With PET-OMAD-S (machine-learned potential), we obtain for half-Heusler IrSbTi [#216] (remark: without LO-TO splitting) a maximum zone-center phonon frequency (no LO-TO splitting) of 220 cm^-1. Experimentally, BiTeI (trigonal layered ambient-pressure phase, P3m1) has a highest zone-centre phonon of 150 cm⁻¹ (single crystal, polarised Raman spectroscopy). Calculations on bismuth telluroiodide (BiTeI) [#216] with r2SCAN+rVV10 (remark: without LO-TO splitting) yield a maximum zone-center phonon frequency (no LO-TO splitting) of 146 cm^-1. With GGA-PBEsol, we obtain for GeC [R-3m] (+1% uniaxial strain along [1-100]) (remark: without LO-TO splitting) a maximum zone-center phonon frequency (no LO-TO splitting) of 956 cm^-1. When LiBr (Fm-3m) is measured, the highest zone-centre phonon is 170 cm⁻¹ (film, far-infrared transmission). With PET-OMAD-S (machine-learned potential), we obtain for rock-salt lithium bromide [#225] (at 15 GPa) (remark: without LO-TO splitting) a maximum zone-center phonon frequency (no LO-TO splitting) of 329 cm^-1. With PBE+D3(BJ), we obtain for AlBNP [#187] (-2.4% biaxial strain in the (0001) plane, other dimensions held) (remark: without LO-TO splitting) a maximum zone-center phonon frequency (no LO-TO splitting) of 1115 cm^-1. When unstrained AlP (zincblende, F-43m) is measured, the zone-centre TO phonon is 54.5 meV. With GGA-PBEsol, we obtain for zinc-blende aluminum phosphide (+3% biaxial strain in the (001) plane) (remark: without LO-TO splitting) a maximum zone-center phonon frequency (no LO-TO splitting) of 423 cm^-1. With GGA-PBEsol, we obtain for the Co-Cu-Al compound CoCuAl2 [#225] (remark: without LO-TO splitting) a maximum zone-center phonon frequency (no LO-TO splitting) of 331 cm^-1. Calculations on Cl12Cs4GeHf [#166] with r²SCAN (remark: without LO-TO splitting) yield a maximum zone-center phonon frequency (no LO-TO splitting) of 325 cm^-1. Calculations on the Ni-Ga compound NiGa2 [#164] (on the lattice of NiAl2) with GGA-PBEsol (remark: without LO-TO splitting) yield a maximum zone-center phonon frequency (no LO-TO splitting) of 248 cm^-1. With GGA-PBEsol, we obtain for ordered Cd0.5Zn0.5S [#160] (remark: without LO-TO splitting) a maximum zone-center phonon frequency (no LO-TO splitting) of 324 cm^-1. Calculations on the Pt-Cu-Al compound PtCu2Al [#225] with GGA-PBEsol (remark: without LO-TO splitting) yield a maximum zone-center phonon frequency (no LO-TO splitting) of 259 cm^-1. With GGA-PBEsol, we obtain for the Ru-W-Mo compound RuWMo2 [#225] (remark: without LO-TO splitting) a maximum zone-center phonon frequency (no LO-TO splitting) of 180 cm^-1. Calculations on the Li-Pd-In compound LiPdIn2 [#225] with GGA-PBEsol (remark: without LO-TO splitting) yield a maximum zone-center phonon frequency (no LO-TO splitting) of 314 cm^-1. With PET-OMat-S (machine-learned potential), we obtain for the Nb-Ru-Rh-Al compound NbRuRhAl [#99] (remark: without LO-TO splitting) a maximum zone-center phonon frequency (no LO-TO splitting) of 341 cm^-1. With PET-OMAD-S (machine-learned potential), we obtain for hcp Re [P63/mmc] (remark: without LO-TO splitting) a maximum zone-center phonon frequency (no LO-TO splitting) of 147 cm^-1. With PET-OMAD-S (machine-learned potential), we obtain for Ca2ZnN2 (calcium zinc nitride) [#139] (at 16 GPa) (remark: without LO-TO splitting) a maximum zone-center phonon frequency (no LO-TO splitting) of 744 cm^-1.